With GGA-PBEsol, we obtain for monoclinic PtNiSi2 (Pm) (ε_biax = +0.8% in the (001) plane) a volume of 13.5 Å³ per atom. With PET-OMat-S+D3(BJ) (machine-learned potential), we obtain for monoclinic PbGe3O8 (C2/m) (-1.6% uniaxial strain parallel to [010]) a volume of 10.6 Å³ per atom. Calculations on monoclinic Ca3Al2 (C2/c) with r²SCAN yield a volume of 29.1 Å³ per atom. Calculations on tetragonal Hf5BN4 (I4/m) with r²SCAN yield a volume of 12.0 Å³ per atom. With sX-LDA, we obtain for trigonal Be3Hg2ZnS6 (P3m1) (ε_biax = -1.2% in the (0001) plane) a volume of 18.0 Å³ per atom. Calculations on rhombohedral RuCu3Al3 (R3m) with HSE yield a volume of 13.7 Å³ per atom. Calculations on BaAgP (P-6m2) with r2SCAN+rVV10 yield a volume of 25.8 Å³ per atom. When BaAgP (P63/mmc) is measured, the volume is 25.76 Å³/atom (diffraction). With r²SCAN, we obtain for Ba3Ge4 (Cmmm) a volume of 31.6 Å³ per atom. Experiment gives it a volume of 31.12 Å³/atom (diffraction). Calculations on hexagonal Be2Hf (P6/mmm) with HSE12s yield a volume of 13.0 Å³ per atom. With r2SCAN+rVV10, we obtain for TiSn(PO4)2 (P21/m) a volume of 13.1 Å³ per atom. Calculations on rhombohedral MgCd5Se6 (R3) with GGA-PBEsol yield a volume of 27.9 Å³ per atom. With r²SCAN, we obtain for Li3Lu(BO3)2 (P21/c) a volume of 10.1 Å³ per atom.